Calculated properties

r²SCAN run on orthorhombic SnRh3LaB (space group No. 63) finished: energy above hull = 86 meV/atom, cohesive energy = 5.62 eV/atom, states at Fermi level = 0.36 per eV per atom, unenhanced Sommerfeld coefficient = 5.10 mJ/(mol K²), density = 8.63 g/cm³, formation energy with spin-orbit coupling = -0.668 eV/atom
r²SCAN run on monoclinic PdNa3O4 (space group No. 13) finished: energy above hull = 73 meV/atom, cohesive energy = 3.50 eV/atom, states at Fermi level = 0.53 per eV per atom, unenhanced Sommerfeld coefficient = 9.92 mJ/(mol K²), density = 4.31 g/cm³
r²SCAN run on hexagonal Zn3Mn (space group No. 194) finished: energy above hull = 0.0 meV/atom, cohesive energy = 2.01 eV/atom, states at Fermi level = 0.39 per eV per atom, unenhanced Sommerfeld coefficient = 3.68 mJ/(mol K²), density = 7.46 g/cm³
r²SCAN+rVV10 run on orthorhombic CuTe finished: energy above hull = 0.0 meV/atom, cohesive energy = 3.39 eV/atom, states at Fermi level = 0.35 per eV per atom, unenhanced Sommerfeld coefficient = 1.68 mJ/(mol K²), density = 6.99 g/cm³, formation energy with spin-orbit coupling = -0.065 eV/atom [experimental value: cohesive energy = 578 kJ/mol (heats of formation), density = 7.09 g/cm³ (orthorhombic, 298 K), formation enthalpy = -23.5 kJ/mol, or -0.122 eV per atom (at 298 K, from the electromotive force of cells)]
r²SCAN+U+rVV10 run on trigonal PdCu2Tl3Br8 (space group No. 164) finished: energy above hull = 66 meV/atom, states at Fermi level = 0.25 per eV per atom, unenhanced Sommerfeld coefficient = 8.3 mJ/(mol K²), density = 6.03 g/cm³, formation energy with spin-orbit coupling = -0.568 eV/atom
r²SCAN run on MgZn2-type Mn2Th finished: energy above hull = 8 meV/atom, cohesive energy = 4.15 eV/atom, states at Fermi level = 0.90 per eV per atom, unenhanced Sommerfeld coefficient = 6.36 mJ/(mol K²), density = 9.25 g/cm³, formation energy with spin-orbit coupling = -0.032 eV/atom
r²SCAN run on tetragonal Ga3Pu5 (space group No. 140) finished: energy above hull = 77 meV/atom, cohesive energy = 3.47 eV/atom, states at Fermi level = 1.11 per eV per atom, unenhanced Sommerfeld coefficient = 20.96 mJ/(mol K²), density = 12.43 g/cm³, formation energy with spin-orbit coupling = -0.368 eV/atom
r²SCAN run on CuCo3S8 (space group R-3) finished: energy above hull = 34 meV/atom, cohesive energy = 3.86 eV/atom, states at Fermi level = 0.31 per eV per atom, unenhanced Sommerfeld coefficient = 8.8 mJ/(mol K²), density = 4.74 g/cm³
r²SCAN run on hexagonal Zn3IrRh2Y3 (space group No. 189) finished: energy above hull = 27 meV/atom, cohesive energy = 4.59 eV/atom, states at Fermi level = 0.47 per eV per atom, unenhanced Sommerfeld coefficient = 9.99 mJ/(mol K²), density = 8.44 g/cm³, formation energy with spin-orbit coupling = -0.717 eV/atom
r²SCAN run on orthorhombic Al2Ag9Ca3 (space group No. 71) finished: energy above hull = 59 meV/atom, cohesive energy = 3.00 eV/atom, states at Fermi level = 0.37 per eV per atom, unenhanced Sommerfeld coefficient = 12.0 mJ/(mol K²), density = 6.47 g/cm³
r²SCAN run on tetragonal Ga2Co (space group No. 139) finished: energy above hull = 67 meV/atom, cohesive energy = 3.61 eV/atom, states at Fermi level = 0.39 per eV per atom, unenhanced Sommerfeld coefficient = 2.76 mJ/(mol K²), density = 7.44 g/cm³
r²SCAN run on hexagonal Cr3HfGe2 (space group No. 194) finished: energy above hull = 102 meV/atom, cohesive energy = 4.26 eV/atom, states at Fermi level = 0.41 per eV per atom, unenhanced Sommerfeld coefficient = 5.76 mJ/(mol K²), density = 8.62 g/cm³, formation energy with spin-orbit coupling = -0.164 eV/atom